DFT results

Compound & Symmetry & Case & Functional & Remark & Result & experimental value \\
\hline
NiAs-type iron mononitride & - & - & r2SCAN & - & bulk modulus K 84 GPa & bulk modulus 185 GPa (single crystal, single-crystal synchrotron XRD in a diamond anvil cell) \\
a-Si70B13C17 (2.314 g/cc) & - & - & r2SCAN+rVV10 & a learned potential made the glass; this method failed its lab check; its conductivities tend to be low & thermal conductivity (Allen-Feldman, 100 K) 0.419 W m-1 K-1; thermal conductivity (Allen-Feldman, 150 K) 0.578 W m-1 K-1; thermal conductivity (Allen-Feldman, 200 K) 0.673 W m-1 K-1; thermal conductivity (Allen-Feldman, 250 K) 0.730 W m-1 K-1; thermal conductivity (Allen-Feldman, 400 K) 0.807 W m-1 K-1; thermal conductivity (Allen-Feldman, 500 K) 0.828 W m-1 K-1 & - \\
monoclinic perovskite bismuth manganite & C2/c & - & r2SCAN+U & - & volume per atom 12 A^3/atom & - \\
Mg2SnGeP4 & I-4 & Mg vacancy, site 2a at 0 0 0 & DD-RSH-CAM & - & (-1/-2) charge transition level above the VBM 1.07 eV; (-1/-2) charge transition level below the CBM 1.34 eV & - \\
La6Ag2Zn & P-3m1 & - & r2SCAN & - & reflectivity (450 nm) 60 %; reflectivity (550 nm) 67 %; reflectivity (633 nm) 66 %; reflectivity (650 nm) 66 % & - \\
cubic ceria & - & point defect Ce_i & r2SCAN with HSE06 band edges & further charges may be stable & zero-phonon line for hole capture in charge state +3 2.30 eV; dFC (hole capture, initial charge state +3) 0.36 eV; PL peak position for radiative hole capture by the +3 charge state 1.94 eV; free-to-bound emission linewidth at 300 K (hole capture in charge state +3) 0.32 eV & - \\
LaMnNi2 & R-3m & - & r2SCAN & - & magnetization M 0.0 μB per atom & - \\
Zn2SrAs2 & P-3m1 & point defect Fe_Zn, in the growth that favours it most & r2SCAN with HSE06 band edges & - & defect formation energy at mid-gap 0.48 eV & - \\
Sc3LiC & Pm-3m & - & r2SCAN & - & volume per atom 19 A^3/atom & - \\
PtCaSi & P2_13 & (001) surface, 9.5 Å film & HSE06 & - & work function 3.8 eV & - \\
wurtzite-derived cadmium germanium nitride & - & - & r2SCAN & - & single-axis rms displacement u_rms (Cd, 0 K) 0.037 Å; single-axis rms displacement u_rms (Ge, 0 K) 0.033 Å; single-axis rms displacement u_rms (N, 0 K) 0.051 Å & - \\
SrCuSe2O6 & C2/c & - & r2SCAN & - & average partial charge on strontium by Bader partitioning 1.71 e; average partial charge on copper by Bader partitioning 1.17 e; average partial charge on selenium by Bader partitioning 2.03 e; average partial charge on oxygen by Bader partitioning -1.16 e & - \\
Ga3PdSc2 & Fmmm & - & r2SCAN & - & width of the photon-energy range with hyperbolic dispersion 0.00 eV; interband ε2 averaged over 800–2500 nm 21 & - \\
V6AuSn & Pm-3 & 119Sn Mössbauer spectrum & r2SCAN & - & Sn Mössbauer isomer shift with respect to CaSnO3 or SnO2 1.49 mm/s; quadrupole splitting ΔEQ of Sn -0.17 mm/s; principal component of the electric field gradient at the tin site 2.09 ×10²¹ V/m²; EFG asymmetry (Sn) 0.00 & - \\
Bi2WO10Te2 & C2/c & excess electron self-trapped as a small polaron & r2SCAN+rVV10 & - & energy gain of the trapped state over the delocalized state 0.42 eV; energy level below the conduction band minimum 1.27 eV; energy cost of the lattice distortion 0.85 eV & - \\
Pd2YSi & Pnma & - & r2SCAN & - & resistivity ρa at T = 300 K 72 μΩ-cm; b-axis resistivity at 300 K 44 μΩ-cm; ρc(300 K) 98 μΩ-cm & - \\